Computed values

## MnZn2 (P6/mmm)
r2SCAN results
plasma frequency: 4.09 eV
√⟨v_F²⟩: 5.53 ×10⁵ m/s
ρ0 × λ: 17.4 ×10⁻¹⁶ Ω m²
minimum plasma frequency: 3.90 eV
maximum plasma energy ħω_p: 4.45 eV
product of bulk resistivity and mean free path (ρ0λ) along the optimal axis: 15.5 ×10⁻¹⁶ Ω m²

## Co2NpBr8 (C2/m)
r2SCAN+U+rVV10 shifted to the HSE06 gap results
n(0): 2.02
optical dielectric constant: 4.07
n at 589 nm: 2.31
optical birefringence (λ → ∞): 0.127
birefringence at 589 nm: 0.311
direct optical absorption onset E_onset at 1 μm⁻¹: 2.08 eV

## TiP-type HfAs
r2SCAN results
plasma frequency ωp: 3.1 eV
rms Fermi velocity: 0.48 ×10⁶ m/s
total DOS at the Fermi level (both spins): 0.31 per eV per atom
dimensionless electron–phonon coupling (EPC) strength λ: 0.26
electron-phonon coupling parameter for transport: 0.31
phonon energy ħω where cumulative λtr(ω) reaches λtr/2: 13 meV

## Ba2YInSe5 (Cmc21)
MS2 results
lattice constant a: 4.278 angstrom
unit-cell edge length b: 18.924 angstrom
cell length c: 13.357 angstrom
measured: a = 4.252, b = 18.74, c = 13.271 Å (153 K, diffraction, on the paper's own axes)

## SrMg3Ag2 (P6/mmm), neutral Ag vacancy (V_Ag), 36 atoms per supercell
HSE06 results
near-Fermi-level density of states (DOS, window half-width ≈ 0.4 eV): 0.461 states/eV per atom

## NaBaInTe3 (P21/m)
r2SCAN+rVV10 results
convex hull distance ΔE_hull: 42 meV per atom
cohesive energy per atom: 3.41 eV per atom
ρ: 4.98 g/cm3
E_form (SOC): -1.150 eV per atom

## Pu2F5 (C2/c)
r2SCAN results
magnitude of the spin contribution to the plutonium magnetic moment in the presence of SOC: 4.64 μB

## MgLa2Rh4Si3 (P-4m2), neutral Rh-on-Si antisite defect (Rh_Si) (5-fold site), relative to the pure elements, supercell of 30 atoms
HSE06 results
remark: doubtful: it includes the strain energy of another functional's geometry
formation energy: 2.08 eV